{"formula": "Fe5Zn", "sg": "#123", "xc": "DFT (PBEsol)", "unit cell dimension a [Å]": 2.834}
{"formula": "Cs2AgCuBr6", "sg": "#139", "case": "+2% biaxial strain in the (001) plane", "xc": "r2SCAN meta-GGA", "unit cell dimension a [Å]": 7.651, "lattice parameter c [Å]": 11.29, "mass per unit volume [g/cm3]": 4.607, "average nearest-neighbour interatomic distance [Å]": 2.719, "shortest center-to-vertex distance in the Cs coordination polyhedron [Å]": 3.839, "maximum first-shell Cs–neighbour separation r_max [Å]": 3.921}
{"formula": "NaH3Se2O6", "sg": "#14", "xc": "DFT-LDA", "unit cell dimension a [Å]": 5.613, "lattice parameter b [Å]": 4.523, "lattice parameter c [Å]": 11.425, "lattice parameter β [degrees]": 118.68}
{"formula": "CuAlTe2", "sg": "#122", "xc": "rVV10", "unit cell dimension a [Å]": 6.126, "lattice parameter c [Å]": 12.185, "measured": "a = 5.976, c = 11.8 Å (chalcopyrite, 298 K)"}
{"formula": "zinc-blende ZnSe", "sg": "F-43m", "xc": "MS2", "unit cell dimension a [Å]": 5.644, "measured": "a = 5.667 Å (zinc blende, 300 K)"}
{"formula": "In3GaSe4", "sg": "#160", "xc": "r2SCAN+D3(BJ)", "unit cell dimension a [Å]": 3.951, "lattice parameter c [Å]": 50.16, "mass per unit volume [g/cm3]": 5.362, "average nearest-neighbour interatomic distance [Å]": 2.599}
{"formula": "layered LiCoO2", "xc": "LAK", "unit cell dimension a [Å]": 2.842, "lattice parameter c [Å]": 14.102, "measured": "a = 2.814, c = 14.052 Å (α-NaFeO2 type)"}
{"formula": "K3Mg2F7", "sg": "#139", "xc": "r2SCAN meta-GGA", "unit cell dimension a [Å]": 3.960, "lattice parameter c [Å]": 21.04, "mass per unit volume [g/cm3]": 3.009, "average nearest-neighbour interatomic distance [Å]": 2.158, "shortest center-to-vertex distance in the K coordination polyhedron [Å]": 2.624, "maximum first-shell K–neighbour separation r_max [Å]": 2.802}
{"formula": "IrF3", "sg": "#167", "xc": "r2SCAN meta-GGA", "unit cell dimension a [Å]": 4.944, "lattice parameter c [Å]": 13.78, "mass per unit volume [g/cm3]": 8.511, "average nearest-neighbour interatomic distance [Å]": 2.019, "average distance between Ir and its 6 nearest neighbours [Å]": 2.019, "measured": "a = 4.93, c = 13.83 Å (diffraction)"}
{"formula": "Ce3Al", "sg": "#194", "xc": "BLYP", "unit cell dimension a [Å]": 6.928, "lattice parameter c [Å]": 5.446, "measured": "a = 7.04 Å (Ni3Sn type, low-temperature form)"}
{"formula": "Ta5W4Mo", "sg": "P4/mmm", "xc": "r2SCAN meta-GGA", "unit cell dimension a [Å]": 3.223, "lattice parameter c [Å]": 16.12, "mass per unit volume [g/cm3]": 17.21, "average nearest-neighbour interatomic distance [Å]": 2.789, "separation of the closest pair of atoms [Å]": 2.786}
{"formula": "Sc3Rh2In4", "sg": "#174", "case": "Cd dopant on an In site (CdIn) (12-fold site), 1 in 12", "xc": "r2SCAN meta-GGA", "unit cell dimension a [Å]": 7.817, "lattice parameter c [Å]": 3.390, "⟨d_NN⟩ (dopant site, 12-fold coordination) [Å]": 3.089, "atomic volume change ΔΩ/Ω_0 [%]": -0.271}
{"formula": "perovskite SmCrO3", "xc": "revPBE+D3", "unit cell dimension a [Å]": 5.542, "lattice parameter b [Å]": 7.639, "lattice parameter c [Å]": 5.335, "measured": "a = 5.482, b = 7.632, c = 5.363 Å (orthorhombic perovskite, Pnma setting, powder XRD, on the paper's own axes)"}
{"formula": "SrCaPt3Zn", "sg": "#160", "case": "+0.75% uniaxial strain along [1-100]", "xc": "r2SCAN meta-GGA", "unit cell dimension a [Å]": 5.653, "lattice parameter c [Å]": 12.53, "mass per unit volume [g/cm3]": 11.23, "average nearest-neighbour interatomic distance [Å]": 2.786, "shortest center-to-vertex distance in the Sr coordination polyhedron [Å]": 3.095, "maximum first-shell Sr–neighbour separation r_max [Å]": 3.425}
{"formula": "Ti2MoZr6N3", "sg": "C2/m", "xc": "r2SCAN meta-GGA", "unit cell dimension a [Å]": 5.236, "lattice parameter b [Å]": 10.08, "lattice parameter c [Å]": 7.751, "mass per unit volume [g/cm3]": 6.408, "average nearest-neighbour interatomic distance [Å]": 2.127, "interaxial angle β in the conventional cell [degrees]": 98.22}
{"formula": "In2Al2PAs3", "sg": "#65", "case": "at 4 GPa", "xc": "r2SCAN meta-GGA", "unit cell dimension a [Å]": 7.656, "lattice parameter b [Å]": 10.70, "lattice parameter c [Å]": 3.792, "mass per unit volume [g/cm3]": 5.767, "average nearest-neighbour interatomic distance [Å]": 2.659, "shortest center-to-vertex distance in the In coordination polyhedron [Å]": 2.638}
{"formula": "Sr3TiAl2O9", "sg": "#164", "case": "+2% uniaxial strain along [0001]", "xc": "r2SCAN meta-GGA", "unit cell dimension a [Å]": 5.398, "lattice parameter c [Å]": 6.784, "mass per unit volume [g/cm3]": 4.934, "average nearest-neighbour interatomic distance [Å]": 2.070, "shortest center-to-vertex distance in the Sr coordination polyhedron [Å]": 2.699, "maximum first-shell Sr–neighbour separation r_max [Å]": 2.770}
{"formula": "Gd3TaO7", "sg": "C2221", "case": "F substituting for O (site 3 of 5), 1 in 28", "xc": "DFT (PBEsol)", "unit cell dimension a [Å]": 7.491, "lattice parameter b [Å]": 10.59, "lattice parameter c [Å]": 7.519, "⟨d_NN⟩ (dopant site, 4-fold coordination) [Å]": 2.443, "atomic volume change ΔΩ/Ω_0 [%]": 0.133}
{"formula": "C8H10N2O6", "sg": "#1", "case": "at 1.5 GPa", "xc": "HSE06+D3", "unit cell dimension a [Å]": 4.772, "lattice parameter b [Å]": 5.162, "lattice parameter c [Å]": 9.321, "mass per unit volume [g/cm3]": 1.743, "average nearest-neighbour interatomic distance [Å]": 1.101, "shortest center-to-vertex distance in the C coordination polyhedron [Å]": 1.079, "measured": "C8H10N2O6 (P1): a = 4.918, b = 5.49, c = 9.532 Å (293 K, X-ray diffraction, on the paper's own axes)"}
{"formula": "Heusler Pd2HfAl", "sg": "Fm-3m", "xc": "vdW-DF2", "unit cell dimension a [Å]": 6.566, "measured": "a = 6.376 Å (polycrystal, powder XRD)"}
{"formula": "RbAuI3", "sg": "#12", "xc": "optB88-vdW", "unit cell dimension a [Å]": 13.279, "lattice parameter b [Å]": 7.936, "lattice parameter c [Å]": 8.723, "lattice parameter β [degrees]": 118.13, "measured": "a = 13.447, b = 7.873, c = 8.767 Å (single crystal, 200 K, single-crystal X-ray diffraction, on the paper's own axes)"}
{"formula": "Fe7Pd", "sg": "Im-3m", "xc": "r2SCAN meta-GGA", "unit cell dimension a [Å]": 5.814, "mass per unit volume [g/cm3]": 8.406, "average nearest-neighbour interatomic distance [Å]": 2.517}
{"formula": "TaPt2", "sg": "#71", "xc": "r2SCAN meta-GGA", "unit cell dimension a [Å]": 2.840, "lattice parameter b [Å]": 3.918, "lattice parameter c [Å]": 8.545, "mass per unit volume [g/cm3]": 19.95, "average nearest-neighbour interatomic distance [Å]": 2.794}
{"formula": "Zn2Cd4SeTe5", "sg": "#156", "case": "+3% biaxial strain in the (0001) plane", "xc": "HSE06 hybrid DFT", "unit cell dimension a [Å]": 4.625, "lattice parameter c [Å]": 21.62, "mass per unit volume [g/cm3]": 5.381, "average nearest-neighbour interatomic distance [Å]": 2.730, "shortest center-to-vertex distance in the Cd coordination polyhedron [Å]": 2.765, "maximum first-shell Cd–neighbour separation r_max [Å]": 2.840}
{"formula": "CoPdAg2In", "sg": "#156", "case": "+2.4% biaxial strain in the (0001) plane", "xc": "r2SCAN meta-GGA", "unit cell dimension a [Å]": 4.388, "lattice parameter c [Å]": 5.612, "mass per unit volume [g/cm3]": 8.798, "average nearest-neighbour interatomic distance [Å]": 2.707, "shortest center-to-vertex distance in the In coordination polyhedron [Å]": 2.802, "maximum first-shell In–neighbour separation r_max [Å]": 3.185}
{"formula": "Fe2Pt3Ni3", "sg": "#98", "xc": "DFT (PBEsol)", "unit cell dimension a [Å]": 5.303, "lattice parameter c [Å]": 14.36}
{"formula": "Sc2Nb3Ge3", "sg": "Amm2", "case": "As substituting for Ge (site 2 of 4), 1 in 12", "xc": "r2SCAN meta-GGA", "unit cell dimension a [Å]": 5.411, "lattice parameter b [Å]": 13.65, "lattice parameter c [Å]": 7.782, "⟨d_NN⟩ (dopant site, 11-fold coordination) [Å]": 2.879, "atomic volume change ΔΩ/Ω_0 [%]": -0.055}
{"formula": "LaVO4", "sg": "#14", "xc": "BEEF-vdW", "unit cell dimension a [Å]": 6.806, "lattice parameter b [Å]": 7.369, "lattice parameter c [Å]": 8.504, "lattice parameter β [degrees]": 125.67, "measured": "b = 7.276, c = 6.724 Å (monoclinic monazite, 300 K, P21/n setting, powder XRD, on the paper's own axes)"}
{"formula": "rutile ZnF2", "sg": "P42/mnm", "xc": "revPBE", "unit cell dimension a [Å]": 4.875, "lattice parameter c [Å]": 3.196, "measured": "a = 4.72, c = 3.14 Å (rutile)"}
{"formula": "LaIr2GeSi", "sg": "#107", "xc": "r2SCAN meta-GGA", "unit cell dimension a [Å]": 4.159, "lattice parameter c [Å]": 10.51, "mass per unit volume [g/cm3]": 11.41, "average nearest-neighbour interatomic distance [Å]": 2.575}
{"formula": "NOCl", "sg": "#62", "case": "at 4 GPa", "xc": "HSE06+D3", "unit cell dimension a [Å]": 4.902, "lattice parameter b [Å]": 3.443, "lattice parameter c [Å]": 11.00, "mass per unit volume [g/cm3]": 2.342, "average nearest-neighbour interatomic distance [Å]": 1.544, "shortest center-to-vertex distance in the O coordination polyhedron [Å]": 1.114}
{"formula": "wurtzite AlAs", "sg": "P63mc", "xc": "r2SCAN meta-GGA", "unit cell dimension a [Å]": 4.005, "lattice parameter c [Å]": 6.587, "mass per unit volume [g/cm3]": 3.700, "average nearest-neighbour interatomic distance [Å]": 2.456, "shortest center-to-vertex distance in the As coordination polyhedron [Å]": 2.456, "maximum first-shell As–neighbour separation r_max [Å]": 2.466, "measured": "AlAs (zincblende, F-43m): density 3.717 g/cm³ (300 K)"}